Calculated properties

Measurements on unstrained MgTa2O6 (P42/mnm) find a volume of 11.38 Å³/atom (diffraction). At the DFT-HSE06 level, trirutile-type magnesium tantalate (-0.8% [110] uniaxial strain) shows a volume of 11 Å³/atom.
According to DFT-r2SCAN, Ce(IO3)2F2 (space group Pna21) has a nearest neighbours (I–O) of 1.79 Å and a nearest neighbours (Ce–F) of 2.13 Å.
According to r2SCAN + spin-orbit coupling, NaYZrS₄ (space group P2/m) has a valence spin splitting of 0.00 meV, a valence spin splitting coefficient α of 0.00 eV Å, a conduction spin splitting of 0.00 meV and a conduction spin splitting coefficient α of 0.00 eV Å.
At the r2SCAN+rVV10 level, cubic HfO₂(111) (distorted by relaxation) on a cubic TaN(100) substrate (remark: it rests on a soft mode; an idealized interface; this method failed its lab check) shows an inverse interface capacitance with relaxed ions of -1.4 m²/F and an added equivalent oxide thickness with relaxed ions of -0.5 Å.
According to DFT-r2SCAN, CsSrRu₂Rh₂As₄ (space group P4̄m2) has a volume of 22 Å³/atom.
According to r2SCAN+rVV10, CsLaCdBr6 (space group P-31c) has a quadrupole coupling size (Br) of 80.6 MHz and a highest NQR line (Br) of 44.8 MHz.
According to r2SCAN + spin-orbit coupling, electrons in the conduction band of BaHgSn (space group P6₃/mmc) (remark: The undoped crystal's own electrons and holes change the coefficient by 10 μV/K or more up to 10²⁰ per cm³ at 300 K, up to 10²⁰ at 600 K and up to 10²¹ at 900 K, and the second set's often at heavier doping and lower temperature too. Those values hang on the overlap, and on giving electrons and holes the same relaxation time. r2SCAN can close a real gap) has a Seebeck coefficient at 300 K (doping 1e+18 per cm³) of 0 μV/K, a Seebeck coefficient at 300 K (doping 1e+19 per cm³) of -1 μV/K, a Seebeck coefficient at 300 K (doping 1e+20 per cm³) of -17 μV/K and a Seebeck coefficient at 300 K (doping 1e+21 per cm³) of -52 μV/K.
At the r2SCAN+rVV10 level, ordered Sn₀.₇₅Ge₀.₂₅S (space group Pm) (temperature: 300 K) shows a median free path (heat carriers) of 15 nm, a median speed (heat carriers) of 1.6 km/s and a median lifetime (heat carriers) of 8.5 ps.
According to DFT-r2SCAN, BaCu6Te6S (space group P2) has a field gradient Vzz (Ba) of 1.05 ×10²¹ V/m², a field gradient's asymmetry (Ba) of 0.61, a quadrupole coupling size (Ba) of 5.99 MHz, a highest NQR line (Ba) of 3.18 MHz, a field gradient Vzz (S) of -4.19 ×10²¹ V/m² and a field gradient's asymmetry (S) of 0.97.
According to r2SCAN+U, lanthanum manganite (LaMnO₃) (space group P6₃/mmc) has an interband ε2 (3 eV) of 1.2 and an interband ε2 (5 eV) of 3.6.
At the r2SCAN+rVV10 level, Ca₂SiO₄(100) on a RbH(110) substrate shows a work of separation of 0.86 J/m², a shortest distance across of 2.17 Å and an interface dipole of 0.00 eV.
According to DFT-r2SCAN, RuAl₂ (space group Fddd) (under biaxial strain of -3% in the (001) plane, other dimensions fixed) (remark: doubtful: the gap is so narrow that the bands may be crossed or inverted) has a calculated smallest direct gap of 1.422 eV.
At the r2SCAN+rVV10 level, Ba2ScAlSe5 (space group Cmc21) (at 300 K) shows a lattice thermal conductivity within one 100 nm grain (a) of 2.7 W/(m K), a lattice thermal conductivity within one 100 nm grain (b) of 0.65 W/(m K) and a lattice thermal conductivity within one 100 nm grain (c) of 0.96 W/(m K).
According to DFT-r2SCAN, LaPdAgGe₂ (space group I4̄m2) has an elastic constant (C11) of 161 GPa, an elastic constant (C12) of 55.2 GPa, an elastic constant (C13) of 84.3 GPa, an elastic constant (C33) of 150 GPa, an elastic constant (C44) of 55.5 GPa and an elastic constant (C66) of 40.2 GPa.
At the r2SCAN+U level, CuMg₁₄MnO₁₆ (space group Pmmm) shows a plasma frequency of 1.03 eV, a rms Fermi velocity of 2.28 ×10⁵ m/s, a resistivity times mean free path of 116 ×10⁻¹⁶ Ω m², a lowest plasma frequency of 0.05 eV, a highest plasma frequency of 1.38 eV and a resistivity times mean free path along best axis of 65.4 ×10⁻¹⁶ Ω m².
According to DFT-HSE06, TlVF₄ (space group P2₁/m) has a calculated least direct gap of 3.56 eV and a calculated band gap with spin-orbit coupling of 3.53 eV.
At the DFT (LDA) level, a ScIrAl₂(001) slab (space group Cmcm) (3.5 Å thin film) shows a density of states within about 0.2 eV of the Fermi level of 0.748 states/eV per atom.
At the DFT-r2SCAN level, Mg₄CdTl₃ (space group P4/mmm) shows an energy of formation of 0.0 eV/atom.
According to DFT-r2SCAN, Pa(SO₄)₂F (space group P3̄m1) has a mean electron mass of 5.30 m_e.
At the DFT-r2SCAN level, NaCaCuF₆ (space group P3̄1c) shows a mean Bader charge (Na) of 0.92 e, a mean Bader charge (Ca) of 1.69 e, a mean Bader charge (Cu) of 1.75 e and a mean Bader charge (F) of -0.73 e.
According to PET-OMat-S (machine-learned potential), VIrSn (space group F4̄3m) has an energy of formation of -0.3 eV/atom.
According to DFT-r2SCAN, KLaP4O12 (space group P21) (remark: signs depend on the cell's orientation) has a Pockels coefficient (r61) of 0.02 pm/V and a Pockels coefficient (r52) of -0.01 pm/V.
According to DFT-r2SCAN, Ir₃Ga (space group I4/mmm) has a bulk modulus of 304 GPa.
At the r2SCAN+rVV10 level, CuAlOSe (space group P4/nmm) (at 1 GPa) shows a change in volume of -0.885 %.
At the r2SCAN+rVV10 level, BaRhPb (space group Pnma) shows a volume of 26 Å³/atom.
At the DFT-PBEsol level, ordered Mg₀.₅Hg₀.₅SnP₂ (space group I4̄) shows a hole mass (harmonic mean over directions) of 0.138 m_e, a shear modulus (Hill average) of 27.98 GPa, a Young's modulus (Hill average) of 73.19 GPa, an elastic constant C11 of 87.46 GPa and an elastic constant C12 of 52.13 GPa.
According to DFT-PBEsol, Rb₂CdF₂Br₂ (space group I4/mmm) has a mean electron mass of 0.41 m_e.
According to AM05, Ni₆AuAg₃In₂ (space group P3m1) has a density of states within about 0.4 eV of the Fermi level of 1.076 states/eV per atom.
At the DFT-r2SCAN level, a (110) slab of Bi₂(SeO₃)₂(SeO₄) (space group C2/c) (top layer half a layer of O, then O and Se, from the bulk band edges) shows a surface ionization energy of 7.3 eV.
At the r2SCAN+U shifted to the HSE06 gap level, Mn6OF11 (space group Cm) shows a calculated onset above band gap of 0.22 eV, an onset of direct absorption at 10 per μm of 2.06 eV, a direct absorption at 589 nm of 9.1 per μm and an efficiency of an ideal solar cell 0.5 μm thick by direct absorption of 15.9 %.
According to DFT-HSE06, Tl₂Mn₂TiS₆ (space group C2/m) has a calculated band gap of 0.0 eV.
According to DFT-HSE06, C14H18Cl2N2PdS2 (space group P21/c) has a calculated band gap of 2.6 eV.